Values from experiment

Experiment gives ScPt3 (Pm-3m, Z = 1, diffraction) a cell volume of 62 Å³.

Experiments find that Mg3Ru2 (P4132, Z = 4, diffraction) has a cell volume of 333 Å³.

Experiment gives FeH10C4N2Cl2 (C2/c, 76 atoms per cell, 173 K, diffraction) a cell volume of 784 Å³.

Experiment gives TaCr2 (C15, Fd-3m, 24 atoms per cell) a cell volume of 337 Å³.

Experiment gives Ba3Cu2Cl2O4 (Pmma, Z = 2, diffraction) a cell volume of 415 Å³.

Experiments find that Lu2Te5O13 (P-1, Z = 2, diffraction) has a cell volume of 597 Å³.

Experiments find that CuH16C4N6Cl4 (C2/c, Z = 4, 293 K, diffraction) has a cell volume of 1380 Å³.

Experiment gives Dy2Fe3Si5 (Sc2Fe3Si5 type, P4/mnc, 40 atoms per cell) a cell volume of 594 Å³.

Experiment gives CsO2 (I4/mmm, 6 atoms per cell, 293 K, diffraction) a cell volume of 147 Å³.

Experiment gives NbAs (NbAs type, I41md, Z = 4) a cell volume of 139 Å³.

Experiment gives LaFe4Sb12 (Im-3, Z = 2, powder, X-ray diffraction) a cell volume of 763 Å³.

Experiments find that C4SBr4 (Pca21, Z = 4, 200 K, diffraction) has a cell volume of 835 Å³.

Experiments find that BiC6N3H6Cl4 (P-1, 40 atoms per cell, 200 K, diffraction) has a cell volume of 608 Å³.

Experiment gives Cu2C2N2H3Cl2 (P21/c, Z = 4, 296 K, diffraction) a cell volume of 574 Å³.

Experiment gives RbMnBr3 (CsNiCl3 type, P63/mmc, Z = 2, X-ray diffraction) a cell volume of 316 Å³.

Experiment gives Cs2SnCl6 (Fm-3m, 36 atoms per cell, synchrotron powder X-ray diffraction) a cell volume of 1120 Å³.

Experiment gives MgCr2S4 (Fd-3m, Z = 8, powder) a cell volume of 1040 Å³.

Experiment gives Cs2CoBr4 (orthorhombic, Pnma, 28 atoms per cell, single crystal, 0.1 K, neutron diffraction) a cell volume of 1020 Å³.

Experiment gives FeCu2SnS4 (I-42m, 16 atoms per cell, polycrystal, X-ray diffraction) a cell volume of 317 Å³.

Experiments find that I (Cmce, 8 atoms per cell, diffraction) has a cell volume of 340 Å³.

Experiments find that Y2Pd2Pb (P4/mbm, 10 atoms per cell, diffraction) has a cell volume of 220 Å³.

Experiment gives Ni21SnB20 (Pm-3m, Z = 1, 295 K, diffraction) a cell volume of 371 Å³.

Experiments find that Cs3As5O9 (P31m, Z = 1, single crystal, single-crystal X-ray diffraction) has a cell volume of 373 Å³.

Experiment gives Na2SO3 (P-3, Z = 2) a cell volume of 157 Å³.

Experiment gives HoBi (Fm-3m, 8 atoms per cell, single crystal, 6 K, low-temperature single-crystal X-ray diffraction) a cell volume of 239 Å³.

Experiments find that K3FeO3 (C2/m, Z = 4, diffraction) has a cell volume of 505 Å³.

Experiments find that Ba3Cr2O8 (R-3m, hexagonal axes, 39 atoms per cell, diffraction) has a cell volume of 614 Å³.

Experiments find that H6C5O2F6 (P1, 38 atoms per cell, 283 K, diffraction) has a cell volume of 377 Å³.

Experiment gives Ba3BaSb2O9 (6H perovskite, P63/mmc, Z = 2) a cell volume of 529 Å³.

Experiment gives Pr2NCl3 (Ibam, 24 atoms per cell) a cell volume of 566 Å³.

Experiments find that CsCl (CsCl type, Pm-3m, 2 atoms per cell, 298 K) has a cell volume of 70 Å³.

Experiments find that Na3Pr14Ru6O36 (R-3c, hexagonal axes, Z = 6, 294 K, diffraction) has a cell volume of 4560 Å³.